DFT results

| Compound | Space group | expt. | Method | Result |
|---|---|---|---|---|
| Tl2Cu3Se6O18 | P-1 | - | r2SCAN shifted to the HSE06 gap | refractive index n (λ → ∞) 1.95; high-frequency dielectric constant 3.78; refractive index at a wavelength of 589 nm 2.00; optical birefringence (λ → ∞) 0.146; birefringence at 589 nm 0.177; V-number 21 |
| manganese gallium molybdenum oxide MnGaMoO6 | P4_2nm | - | r2SCAN+U shifted to the HSE06 gap | refractive index n (λ → ∞) 2.75; high-frequency dielectric constant 7.59; refractive index at a wavelength of 589 nm 3.27; optical birefringence (λ → ∞) 0.214; birefringence at 589 nm 0.244; direct optical absorption onset E_onset at 1 μm⁻¹ 1.57 eV |
| YHoO2Te | P2_1/m | - | r2SCAN shifted to the HSE06 gap | refractive index n (λ → ∞) 2.36; high-frequency dielectric constant 5.58; refractive index at a wavelength of 589 nm 2.49; optical birefringence (λ → ∞) 0.131; birefringence at 589 nm 0.177; V-number 14 |
| Cd4SeS3 | R3m | CdSe0.25S0.75 (alloy, P63mc): refractive index = 2.32 (film, transmission) | r2SCAN+rVV10 shifted to the HSE06 gap | refractive index n (λ → ∞) 2.35; high-frequency dielectric constant 5.54; refractive index at a wavelength of 589 nm 2.57; optical birefringence (λ → ∞) 0.000; birefringence at 589 nm 0.081; direct optical absorption onset E_onset at 1 μm⁻¹ 1.78 eV |
| sodium copper palladium oxide Na4CuPd3O8 | C2/m | - | r2SCAN shifted to the HSE06 gap | refractive index n (λ → ∞) 2.42; high-frequency dielectric constant 5.88; refractive index at a wavelength of 589 nm 2.67; optical birefringence (λ → ∞) 0.471; birefringence at 589 nm 0.715; direct optical absorption onset E_onset at 1 μm⁻¹ 2.61 eV |
| potassium barium chromium oxide KBaCrO4 | Pnma | - | r2SCAN+U shifted to the HSE06 gap | refractive index n (λ → ∞) 1.86; high-frequency dielectric constant 3.47; refractive index at a wavelength of 589 nm 1.94; optical birefringence (λ → ∞) 0.018; birefringence at 589 nm 0.052; direct optical absorption onset E_onset at 1 μm⁻¹ 2.34 eV |
| ZrTeO5 | C2/c | - | r2SCAN shifted to the HSE06 gap | refractive index n (λ → ∞) 1.97; high-frequency dielectric constant 3.88; refractive index at a wavelength of 589 nm 2.01; optical birefringence (λ → ∞) 0.145; birefringence at 589 nm 0.160; V-number 37 |
| TbBr2Cl | C2/m | - | r2SCAN+rVV10 shifted to the HSE06 gap | refractive index n (λ → ∞) 1.82; high-frequency dielectric constant 3.31; refractive index at a wavelength of 589 nm 1.86; optical birefringence (λ → ∞) 0.051; birefringence at 589 nm 0.058; V-number 30 |
| zinc rhodium plutonium oxide ZnRhPuO6 | P-31c | - | r2SCAN shifted to the HSE06 gap | refractive index n (λ → ∞) 2.91; high-frequency dielectric constant 8.44; refractive index at a wavelength of 589 nm 3.49; optical birefringence (λ → ∞) 0.591; birefringence at 589 nm 0.640; direct optical absorption onset E_onset at 1 μm⁻¹ 1.82 eV |
| IrPTe | P21/c | - | r2SCAN shifted to the HSE06 gap | refractive index n (λ → ∞) 3.88; high-frequency dielectric constant 15.1; refractive index at a wavelength of 589 nm 4.96; optical birefringence (λ → ∞) 0.173; birefringence at 589 nm 0.654; direct optical absorption onset E_onset at 1 μm⁻¹ 1.93 eV |
| francium lithium lanthanum bromide Fr2LiLaBr6 | Fm-3m | - | r2SCAN+rVV10 shifted to the HSE06 gap | refractive index n (λ → ∞) 1.80; high-frequency dielectric constant 3.25; refractive index at a wavelength of 589 nm 1.84; V-number 33; direct optical absorption onset E_onset at 1 μm⁻¹ 5.42 eV; computed absorption edge offset above Eg 0.08 eV |
| Al5Sb3Te3 | Pmm2 | - | r2SCAN+rVV10 shifted to the HSE06 gap | refractive index n (λ → ∞) 2.90; high-frequency dielectric constant 8.38; refractive index at a wavelength of 589 nm 3.25; optical birefringence (λ → ∞) 0.042; birefringence at 589 nm 0.067; direct optical absorption onset E_onset at 1 μm⁻¹ 2.27 eV |
| Ag2ZnAuCl6 | P1 | - | r2SCAN+rVV10 shifted to the HSE06 gap | refractive index n (λ → ∞) 2.07; high-frequency dielectric constant 4.27; refractive index at a wavelength of 589 nm 1.93; optical birefringence (λ → ∞) 0.395; birefringence at 589 nm 0.608; direct optical absorption onset E_onset at 1 μm⁻¹ 1.74 eV |
| lithium hydrazinium tetrafluoroberyllate | Pna2_1 | refractive index = 1.3983 (at 1064 nm, middle principal value) | r2SCAN shifted to the HSE06 gap | refractive index n (λ → ∞) 1.41; high-frequency dielectric constant 1.99; refractive index at a wavelength of 589 nm 1.42; optical birefringence (λ → ∞) 0.009; birefringence at 589 nm 0.009; V-number 100 |
| intermetallic BaCaAuBi | F-43m | - | r2SCAN shifted to the HSE06 gap with spin–orbit coupling | refractive index n (λ → ∞) 5.23; high-frequency dielectric constant 27.3; refractive index at a wavelength of 589 nm 3.09; direct optical absorption onset E_onset at 1 μm⁻¹ 0.65 eV; computed absorption edge offset above Eg 0.18 eV; direct optical absorption onset E_onset at 10 μm⁻¹ 0.80 eV |
| Na9ScMo6O24 | R-3 | - | r2SCAN shifted to the HSE06 gap | refractive index n (λ → ∞) 1.81; high-frequency dielectric constant 3.27; refractive index at a wavelength of 589 nm 1.85; optical birefringence (λ → ∞) 0.016; birefringence at 589 nm 0.017; V-number 31 |
| intermetallic TaFeRuGa | F-43m | - | r2SCAN shifted to the HSE06 gap | refractive index n (λ → ∞) 4.62; high-frequency dielectric constant 21.4; refractive index at a wavelength of 589 nm 5.45; direct optical absorption onset E_onset at 1 μm⁻¹ 1.45 eV; computed absorption edge offset above Eg 0.33 eV; direct optical absorption onset E_onset at 10 μm⁻¹ 1.66 eV |
| AgNa2P2O7 | C2/c | - | r2SCAN shifted to the HSE06 gap | refractive index n (λ → ∞) 1.74; high-frequency dielectric constant 3.03; refractive index at a wavelength of 589 nm 1.89; optical birefringence (λ → ∞) 0.061; birefringence at 589 nm 0.111; direct optical absorption onset E_onset at 1 μm⁻¹ 2.34 eV |
| silver magnesium zinc fluoride AgMgZnF6 | C2/c | - | r2SCAN shifted to the HSE06 gap | refractive index n (λ → ∞) 1.64; high-frequency dielectric constant 2.69; refractive index at a wavelength of 589 nm 1.73; optical birefringence (λ → ∞) 0.074; birefringence at 589 nm 0.096; V-number 5.2 |
| Tl4Dy3BiS8 | R-3m | - | r2SCAN+rVV10 shifted to the HSE06 gap | refractive index n (λ → ∞) 2.82; high-frequency dielectric constant 7.94; refractive index at a wavelength of 589 nm 3.16; optical birefringence (λ → ∞) 0.063; birefringence at 589 nm 0.066; direct optical absorption onset E_onset at 1 μm⁻¹ 2.33 eV |
| (NO2)RhF6 | P2/m | - | r2SCAN+rVV10 shifted to the HSE06 gap | refractive index n (λ → ∞) 1.87; high-frequency dielectric constant 3.51; refractive index at a wavelength of 589 nm 2.91; optical birefringence (λ → ∞) 0.385; birefringence at 589 nm 2.465; direct optical absorption onset E_onset at 1 μm⁻¹ 2.09 eV |
| Ca2ZnP2 | P21/c | - | r2SCAN shifted to the HSE06 gap | refractive index n (λ → ∞) 2.90; high-frequency dielectric constant 8.41; refractive index at a wavelength of 589 nm 3.36; optical birefringence (λ → ∞) 0.063; birefringence at 589 nm 0.095; direct optical absorption onset E_onset at 1 μm⁻¹ 2.35 eV |
| CsZr2As3O12 | R-3c | - | r2SCAN shifted to the HSE06 gap | refractive index n (λ → ∞) 1.72; high-frequency dielectric constant 2.96; refractive index at a wavelength of 589 nm 1.74; optical birefringence (λ → ∞) 0.036; birefringence at 589 nm 0.037; V-number 46 |
| C14H16CdN2O6 | P2_1/c | - | r2SCAN+rVV10 shifted to the HSE06 gap | refractive index n (λ → ∞) 1.70; high-frequency dielectric constant 2.89; refractive index at a wavelength of 589 nm 1.73; optical birefringence (λ → ∞) 0.177; birefringence at 589 nm 0.198; V-number 32 |